At the HSE level, Li2MgPbSe4 [I-4] shows a lowest ω_opt(Γ) (< 0 if imaginary) of 65.29 cm^-1. At the r²SCAN level, F on O's site next to N on O's site in monoclinic ZrO2 [P21/c] shows a lowest energy found at a separation of 4.75 Å relative to the nearest-neighbor pair (charge state 0) of 0.16 eV and a lowest energy found at a separation of 4.85 Å relative to the nearest-neighbor pair (charge state 0) of 0.18 eV. According to r²SCAN, SrTiO [P-3m1] has a ΔEf of -1.5 eV atom⁻¹. At the r²SCAN level, LaRhCu [Imma] shows a density of 9.23 g cm⁻³, an energy relative to the most stable decomposition products of 60 meV per atom, a cohesive energy (E_coh) of 4.92 eV atom⁻¹ and a DOS(EF) of 0.40 per eV per atom. At the r2SCAN+rVV10 level, monoclinic Ga2O3(100) with a RuP2(101) overlayer, coincidence cell 2 shows an ideal work of separation of 0.771 J m-2, a shortest film–substrate distance of 2.53 Å and an interfacial dipole shift of 0.480 eV. At the r2SCAN+rVV10 level, Hg2OI [C2/c] (temp. 300 K) shows a lattice component of thermal conductivity (κl) of 0.73 W/m-K, a phonon thermal conductivity of the isotopically pure crystal of 0.73 W/m-K, a phonon thermal conductivity κph in grains of size 100 nm of 0.68 W/m-K, a lattice thermal diffusivity of 0.48 mm²/s, a CV of 1.52 MJ/(m³ K) and an anharmonic linewidth/frequency (heat-capacity-weighted, %) of 5.0. At the r²SCAN level, Ta6VPd [I4/mmm] shows an absolute value of the nuclear quadrupole coupling constant of palladium of 22.5 MHz and a highest pure quadrupole resonance frequency of palladium of 6.76 MHz. At the r2SCAN with HSE06 band edges level, an Ag antisite on the Sc site in AgScSe2 [P-3m1] (remark: further charges may be stable) shows a no. of unpaired e⁻ (charge 0) of 2 and a no. of unpaired e⁻ (charge -2) of 0.00. At the r2SCAN shifted to the HSE06 gap level, Sr6La4Zn3Ru2O20 [P1] shows a calculated energy difference ΔE (absorption onset minus band gap) of 0.55 eV, an optical absorption edge at 10 μm⁻¹ (direct transitions only) of 2.96 eV, an optical absorption coefficient for vertical transitions at a wavelength of 589 nm of 0.037 per μm and an ideal PCE at 0.5 μm absorber thickness (direct transitions only) of 10.7 %. According to r2SCAN with spin–orbit coupling, hole-type charge carriers in Rb2PtI6 [Fm-3m] (remark: The undoped crystal's own electrons and holes change the coefficient by 10 μV/K or more up to 10¹⁹ per cm³ at 600 K and up to 10²⁰ at 900 K, and the second set's often at heavier doping and lower temperature too. Those values, of which some even have their sign reversed, hang on the gap, and on giving electrons and holes the same relaxation time. r2SCAN usually makes a gap too narrow. HSE06 gives these bands a gap of 0.91 eV) has a peak relaxation-time-normalized power factor at 300 K of 11 ×10¹⁰ W/(m K² s), a peak relaxation-time-normalized power factor at 600 K of 30 ×10¹⁰ W/(m K² s) and a peak relaxation-time-normalized power factor at 900 K of 41 ×10¹⁰ W/(m K² s). According to r²SCAN, Zr2CoRh [P21/m] has a nearest-neighbour bond length d(Zr–Co) of 2.60 Å and a nearest-neighbour bond length d(Zr–Rh) of 2.63 Å. At the r2SCAN shifted to the HSE06 gap level, Rb2SF6 [Fm-3m] shows an optical absorption edge at 10 μm⁻¹ (direct transitions only) of 5.23 eV, an optical absorption coefficient for vertical transitions at a wavelength of 589 nm of 0.00 per μm and an ideal PCE at 0.5 μm absorber thickness (direct transitions only) of 0.0 %. At the r2SCAN+rVV10 level, Ba4PN [P2/m] shows an elastic stiffness C46 of 0.1 GPa. According to PET-OMAD-S (machine-learned potential), Pb3Si6C [Imm2] has a Voigt–Reuss–Hill shear modulus of 23.96 GPa, a Young's modulus (Voigt–Reuss–Hill average) of 64.26 GPa, a Poisson's ratio νH in the Hill approximation of 0.341, a polycrystalline P-wave velocity of 4.114 km s⁻¹, a shear sound speed (polycrystalline) of 2.021 km s⁻¹ and a Debye temperature derived from elastic moduli of 238.6 K. According to HSE06 with spin–orbit coupling, ZnS0.5625Se0.125Te0.3125/ZnSe on GaAs(001) has a band offset CBM(ZnSe) − CBM(ZnS0.5625Se0.125Te0.3125) of -0.127 eV, a band offset VBM(ZnS0.5625Se0.125Te0.3125) − VBM(ZnSe) of 0.365 eV, a calculated Eg(ZnS0.5625Se0.125Te0.3125) of 2.080 eV and a calculated Eg(ZnSe) of 2.318 eV. At the r²SCAN level, a Li atom occupying a Ga lattice site in YAu2Ga2 [I4/mmm] (site fraction 1/10) shows a lattice parameter a of 3.991 Å, a c-axis length of 12.33 Å, an average distance from the dopant site to its 8 nearest neighbors of 2.707 Å and a ΔV_atom/V_atom of -0.400 %. At the r2SCAN with HSE06 band edges level, Mg vacancy in Mg2TiO4 [P4122] (site 4a at 0 0.25 0) shows a charge-state transition level (2+/3+) referenced to the VBM of 0.61 eV, a charge-state transition level (2+/3+) under the CBM of 4.62 eV, a charge-state transition level (1+/2+) referenced to the VBM of 1.06 eV, a charge-state transition level (1+/2+) under the CBM of 4.17 eV, a charge-state transition level (2-/1-) referenced to the VBM of 1.86 eV and a charge-state transition level (2-/1-) under the CBM of 3.37 eV. At the r²SCAN level, LiAlSi2N4 [I-4] shows a ΔEf of -1.4 eV atom⁻¹. According to PET-MAD-S 1.6 (machine-learned potential), ScZr2Al [I4/mmm] has a lowest ω_opt(Γ) (< 0 if imaginary) of 82.84 cm^-1. At the HSE level, Rb2KBi2Cl9 [P321] shows a calculated minimum vertical gap between the valence and conduction bands of 4.11 eV, a calculated band gap in the presence of spin-orbit coupling of 2.90 eV and a calculated minimum vertical band gap in the presence of SOC of 3.10 eV. At the HSE level, ScVO3 [R-3] shows an optical permittivity ε_opt of 4.63, an optical index n of 2.15, a birefringence of 0.101, a R (below Eg) of 0.133 and an electronic polarizability αe of 7.15 Å³ per formula unit. At the PET-MAD-S 1.6 (machine-learned potential) level, hexagonal Li3Sb [P63/mmc] (+3.6% (0001) biaxial strain) shows a V/N of 21 Å3/atom. In experiments on unstrained Li3Sb (P63/mmc), the volume is 19.88 Å³/atom (diffraction). At the r²SCAN level, Lu4Zn5Ge6 [Cmc21] shows a lutetium 5d occupation number per atom of 2.3, a band center ε_5d − EF of occupied Lu states of -3.52 eV, a lutetium 4f occupation number per atom of 14, a band center ε_4f − EF of occupied Lu states of -5.66 eV, a zinc 3d occupation number per atom of 9.9 and a band center ε_3d − EF of occupied Zn states of -8.18 eV. According to r²SCAN, a neutral Mn vacancy defect in Mn2Co5Si12 [P4/mmm] (manganese-rich environment) has a defect formation enthalpy ΔHf of 0.4 eV.